Within r2SCAN shifted to the HSE06 gap + SOC, K2PbP4O12 (space group I-4, no. 82) is found to have a refractive index perpendicular to the c axis at 589 nm of 1.65 and a refractive index for 589 nm light polarised parallel to the c-axis of 1.67.
BaAg2GeS4 (space group I222, no. 23) was studied in r²SCAN, where its frequency of the highest phonon mode equals 404 cm^-1, its frequency of the uppermost LO branch as q → 0 equals 404 cm^-1, its mean phonon frequency equals 170 cm^-1, its Debye temperature ΘD based on the mean phonon frequency ⟨ω⟩ equals 325 K, its largest gap in the vibrational density of states (VDOS) equals 77 cm^-1 and its zero-point energy equals 31.6 meV per atom.
K2HfTeSe2 (space group Cmcm, no. 63) was studied in r2SCAN+rVV10, where its VBM-referenced center of mass of the occupied Te 5p partial DOS equals -1.34 eV, its number of electrons in occupied 4p states per Se atom equals 4.8 and its VBM-referenced center of mass of the occupied Se 4p partial DOS equals -2.46 eV.
Within r²SCAN, Pd6Cu2In (space group C2/m) is found to have a number of electrons in occupied 4d states per Pd atom of 9.4, a centroid of the occupied Pd 4d PDOS (EF = 0) of -2.58 eV, a number of electrons in occupied 3d states per Cu atom of 9.8, a centroid of the occupied Cu 3d PDOS (EF = 0) of -2.11 eV, a number of electrons in occupied 5s states per In atom of 1.1 and a centroid of the occupied In 5s PDOS (EF = 0) of -6.41 eV.
Within r²SCAN, dipotassium cyanurate (space group Cmcm, no. 63) is found to have an average Bader volume of K of 19.4 Å^3, an average Bader volume of C of 4.3 Å^3, an average Bader volume of O of 16.4 Å^3, an average Bader volume of N of 15.0 Å^3 and an average Bader volume of H of 2.1 Å^3.
Y4CoCuPd (space group P2/m, no. 10) was studied in GGA-PBEsol, where its bulk elastic modulus equals 72 GPa.
3R-silver ferrite was studied in r2SCAN+U, where its largest sphere-integrated spin magnetisation equals 4.01 Bohr magnetons.
SrCuV2O7 (space group Pnma, no. 62) was studied in r2SCAN+U, where its average volume per atom equals 13 Å³/atom. Measurements on SrCuV2O7 (Pnma) find a volume of 13.35 Å³/atom (diffraction).